First-principles data

At the PET-OMAD-S (machine-learned potential) level, ordered Sn<sub>0.25</sub>Si<sub>0.75</sub>O<sub>2</sub> [Cmmm] shows a frequency of the lowest Γ-point optical mode (negative values denote imaginary frequencies) of 170.5 cm⁻¹, a coefficient of linear expansion at 300 K averaged over the three principal axes of 5.066 10⁻⁶/K, a Grüneisen γ(300 K) of 1.296, a constant-pressure heat capacity (Cp) at 300 K of 47.55 J/(mol K) and an entropy at 298.15 K of 33.81 J/(mol K).
At the GGA-PBEsol level, Fe1 H6 Mg2 [Fm-3m] (at 5 GPa) shows a frequency of the lowest Γ-point optical mode (negative values denote imaginary frequencies) of 248.2 cm⁻¹, a coefficient of linear expansion at 300 K averaged over the three principal axes of 13.01 10⁻⁶/K, a Grüneisen γ(300 K) of 1.483, a constant-pressure heat capacity (Cp) at 300 K of 100.89 J/(mol K) and an entropy at 298.15 K of 80.640 J/(mol K). Experimentally, Fe1 H6 Mg2 (Fm-3m) at ambient pressure has a linear thermal expansion coefficient of 19.5 10⁻⁶/K (powder, 295 K, high-temperature X-ray diffraction).
According to PET-OMAD-S (machine-learned potential), ordered Ge<sub>0.25</sub>Sn<sub>0.75</sub>O<sub>2</sub> [C2/m] has a frequency of the lowest Γ-point optical mode (negative values denote imaginary frequencies) of 121.1 cm⁻¹, a coefficient of linear expansion at 300 K averaged over the three principal axes of 4.803 10⁻⁶/K, a Grüneisen γ(300 K) of 1.003, a constant-pressure heat capacity (Cp) at 300 K of 55.92 J/(mol K) and an entropy at 298.15 K of 52.14 J/(mol K).
According to PET-OMAD-S (machine-learned potential), Nb1 W3 [Fm-3m] has a frequency of the lowest Γ-point optical mode (negative values denote imaginary frequencies) of 161.5 cm⁻¹, a coefficient of linear expansion at 300 K averaged over the three principal axes of 5.072 10⁻⁶/K, a Grüneisen γ(300 K) of 1.609, a constant-pressure heat capacity (Cp) at 300 K of 95.16 J/(mol K) and an entropy at 298.15 K of 130.80 J/(mol K).
At the r²SCAN level, Br1 Cs1 [R3m] shows a frequency of the lowest Γ-point optical mode (negative values denote imaginary frequencies) of 44.73 cm⁻¹, a coefficient of linear expansion at 300 K averaged over the three principal axes of 34.63 10⁻⁶/K, a basal-plane linear expansion coefficient α<sub>⊥</sub> at 300 K of 33.52 10⁻⁶/K, a linear thermal expansion coefficient parallel to the c axis at 300 K of 36.85 10⁻⁶/K, a Grüneisen γ(300 K) of 1.454 and a constant-pressure heat capacity (Cp) at 300 K of 51.76 J/(mol K). Experimentally, Br1 Cs1 (Pm-3m) has a linear thermal expansion coefficient of 47.4 10⁻⁶/K (293 K), a Grüneisen parameter of 1.93 (expansion) and a heat capacity of 52.9 J/(mol K) (298 K). Experimentally, Br1 Cs1 (cubic, Pm-3m) has a linear thermal expansion coefficient of 48 10⁻⁶/K (single crystal).
At the r²SCAN level, B3 P2 Sb1 [Imm2] shows a frequency of the lowest Γ-point optical mode (negative values denote imaginary frequencies) of 184.4 cm⁻¹, a coefficient of linear expansion at 300 K averaged over the three principal axes of 3.650 10⁻⁶/K, a Grüneisen γ(300 K) of 0.800, a constant-pressure heat capacity (Cp) at 300 K of 96.60 J/(mol K) and an entropy at 298.15 K of 79.14 J/(mol K).
At the GGA-PBEsol level, beta-TeO<sub>3</sub> (at 2 GPa) shows a frequency of the lowest Γ-point optical mode (negative values denote imaginary frequencies) of 198.9 cm⁻¹, a coefficient of linear expansion at 300 K averaged over the three principal axes of 7.784 10⁻⁶/K, a basal-plane linear expansion coefficient α<sub>⊥</sub> at 300 K of 8.835 10⁻⁶/K, a linear thermal expansion coefficient parallel to the c axis at 300 K of 5.681 10⁻⁶/K, a Grüneisen γ(300 K) of 0.902 and a constant-pressure heat capacity (Cp) at 300 K of 72.80 J/(mol K).
According to r²SCAN, low quartz (SiO<sub>2</sub>) (at 1.5 GPa) has a frequency of the lowest Γ-point optical mode (negative values denote imaginary frequencies) of 138.0 cm⁻¹, a coefficient of linear expansion at 300 K averaged over the three principal axes of 8.467 10⁻⁶/K, a basal-plane linear expansion coefficient α<sub>⊥</sub> at 300 K of 9.850 10⁻⁶/K, a linear thermal expansion coefficient parallel to the c axis at 300 K of 5.701 10⁻⁶/K, a Grüneisen γ(300 K) of 0.589 and a constant-pressure heat capacity (Cp) at 300 K of 43.95 J/(mol K). When SiO2 (alpha, P3121) at ambient pressure is measured, the heat capacity is 44.43 J/(mol K) (298 K). When SiO2 (low quartz, P3121) at ambient pressure is measured, the linear thermal expansion coefficient is 14 10⁻⁶/K (along c, 273 to 833 K). When SiO2 (quartz, P3121) at ambient pressure is measured, the linear thermal expansion coefficient is 14 10⁻⁶/K (quartz sand) and the linear thermal expansion coefficient is 13.37 10⁻⁶/K (in the basal plane, 273 to 353 K). When SiO2 (α, P3121) at ambient pressure is measured, the Grüneisen parameter is 0.7 (high-temperature limit, thermal expansion data).
According to r²SCAN, Mo1 Nb1 [Cmmm] has a frequency of the lowest Γ-point optical mode (negative values denote imaginary frequencies) of 197.5 cm⁻¹, a coefficient of linear expansion at 300 K averaged over the three principal axes of 5.790 10⁻⁶/K, a Grüneisen γ(300 K) of 1.653, a constant-pressure heat capacity (Cp) at 300 K of 47.76 J/(mol K) and an entropy at 298.15 K of 59.08 J/(mol K).
At the GGA-PBEsol level, In1 Ti2 [P6<sub>3</sub>/mmc] shows a frequency of the lowest Γ-point optical mode (negative values denote imaginary frequencies) of 48.81 cm⁻¹, a coefficient of linear expansion at 300 K averaged over the three principal axes of 10.61 10⁻⁶/K, a basal-plane linear expansion coefficient α<sub>⊥</sub> at 300 K of 9.534 10⁻⁶/K, a linear thermal expansion coefficient parallel to the c axis at 300 K of 12.76 10⁻⁶/K, a Grüneisen γ(300 K) of 1.634 and a constant-pressure heat capacity (Cp) at 300 K of 74.01 J/(mol K).
According to GGA-PBEsol, Cu1 Ni1 P1 [F-43m] has a frequency of the lowest Γ-point optical mode (negative values denote imaginary frequencies) of 198.8 cm⁻¹, a coefficient of linear expansion at 300 K averaged over the three principal axes of 11.53 10⁻⁶/K, a Grüneisen γ(300 K) of 1.940, a constant-pressure heat capacity (Cp) at 300 K of 70.29 J/(mol K) and an entropy at 298.15 K of 86.01 J/(mol K).
At the r²SCAN level, B1 Cu1 Hg2 S4 [I-4] shows a frequency of the lowest Γ-point optical mode (negative values denote imaginary frequencies) of 34.20 cm⁻¹, a coefficient of linear expansion at 300 K averaged over the three principal axes of 9.066 10⁻⁶/K, a Grüneisen γ(300 K) of 1.168, a constant-pressure heat capacity (Cp) at 300 K of 175.20 J/(mol K) and an entropy at 298.15 K of 260.72 J/(mol K).